DFT results

| compound | space group | functional | E_form [eV/atom] | lab value |
|---|---|---|---|---|
| Tb3Ir4Ge13 | Pm-3n | r²SCAN | -0.52 | - |
| trigonal In₆NP₄As | P3m1 | r²SCAN | -0.23 | - |
| monoclinic BeLa₂O₄ | P2₁/c | r²SCAN | -3.46 | - |
| hexagonal Ni₂Bi₂S₅ | P6₃/mmc | r2SCAN+rVV10 | -0.29 | - |
| orthorhombic InZnLa₂ | Pmm2 | r2SCAN+rVV10 | -0.47 | - |
| triclinic ZnLiBO₃ | P1̄ | r²SCAN | -2.25 | - |
| rhombohedral PaTmPb₂S₆ | R3 | r2SCAN+rVV10 | -1.47 | - |
| rhombohedral TaLa₆O₁₂ | R3̄ | r²SCAN | -3.53 | - |
| orthorhombic IrSi | - | AM05 | -0.75 | formation enthalpy = -129 kJ/mol |
| orthorhombic LiSiNO | Pmmn | BLYP | -1.65 | - |
| triclinic TiZrAl₄Mg₂N₈ | P1 | r²SCAN | -1.52 | - |
| trigonal RuLaSbO₆ | P312 | r²SCAN | -2.08 | - |